First-principles data

r2SCAN predicts that GeIrSr (space group P-6m2) has a daylight through a 10 nm film of 35 %, a width of hyperbolic range of 0.30 eV and a mean interband ε2 from 800 to 2500 nm of 8.2.
HSEsol gives a (0001)-oriented NbRu3 surface (space group P6_3/mmc) (6.5 Å slab) a density of states within about 0.2 eV of the Fermi level of 0.708 states/eV per atom.
r²SCAN+rVV10 shifted to the HSE06 gap predicts that C14H8N4S2 (space group P21/c) has a refractive index at 589 nm (at 32° from c) of 1.68, a refractive index at 589 nm (along b) of 2.22 and a refractive index at 589 nm (at 47° from a) of 3.55.
r²SCAN with HSE06 band edges predicts that the point defect N_i in alpha-Ge3N4 (remark: further charges may be stable) has a transition level below conduction band (+3/+1) of 2.89 eV, a transition level above valence band (+1/-1) of 2.49 eV, a transition level below conduction band (+1/-1) of 1.31 eV and a transition level above valence band (-1/-3) of 3.15 eV.
r²SCAN+rVV10 predicts that Mg2PN3 (100) with a trigonal GeO2 (10-10) overlayer has a work of separation of 2.61 J/m², a shortest distance across of 1.88 Å and an interface dipole of 4.19 eV.
In experiments on PtSb2 (Pa-3), the formation enthalpy is -161 kJ/mol (at 298 K, by direct synthesis calorimetry). HSE06 predicts that PtSb2 (space group Fm-3m) has a formation energy of -0.34 eV/atom.
r2SCAN predicts that dolomite-type B2BaO6Ti (at T = 300 K) has a lattice thermal conductivity (a) of 3.5 W/(m K), a lattice thermal conductivity (b) of 3.5 W/(m K) and a lattice thermal conductivity (c) of 0.93 W/(m K).
r²SCAN+U+rVV10 gives Br6HgKMn (space group P-31c) a sizes of spin moments (with spin-orbit coupling, Mn) of 4.24 μB and a net spin moment (with spin-orbit coupling) of 4.02 μB per formula unit.
r2SCAN predicts that Ho6O12Sb (space group R-3) (remark: 4f levels left out) has a calculated band gap of 0.00 eV.
r²SCAN+rVV10 gives a neutral Re-on-Se antisite (site 4 of 4) in Nb2WReSe8 (space group Pmm2) (24-atom cell) a largest spin moment on one atom of 0.299 μB.
r²SCAN+rVV10 predicts that Ga3Al2O6(AsO4) (space group R-3) has a density of 5.20 g/cm³, an energy above competing phases of 85 meV/atom and a cohesive energy of 5.30 eV/atom.
HSE06 predicts that Mn2FeGaN (space group P4/mmm) has a largest spin moment on one atom of 3.789 μB.
r²SCAN with HSE06 band edges gives the point defect Al_Zn in O7Si2Sr2Zn (space group P-42_1m) (growth conditions most conducive to defect formation) a formation energy with Fermi level at valence band top (charge +1) of -3.75 eV and a formation energy with Fermi level at valence band top (charge -1) of 7.43 eV.
vdW-DF-cx gives the point defect P_As[0] in AsGaInP (space group P-4m2) (relative to the pure elements, supercell of 32 atoms) (remark: doubtful: it includes the strain energy of another functional's geometry) a formation energy of -0.09 eV.
r²SCAN+rVV10 predicts that AsAuCl6Fr2 (space group Fm-3m) has a mean Bader basin volume (Fr) of 39.0 Å³, a mean Bader basin volume (As) of 14.6 Å³, a mean Bader basin volume (Au) of 20.8 Å³ and a mean Bader basin volume (Cl) of 27.8 Å³.
r²SCAN+rVV10 shifted to the HSE06 gap predicts that BaBr6NaNp (space group P-31c) has a refractive index at 589 nm (across c) of 1.76 and a refractive index at 589 nm (along c) of 1.74.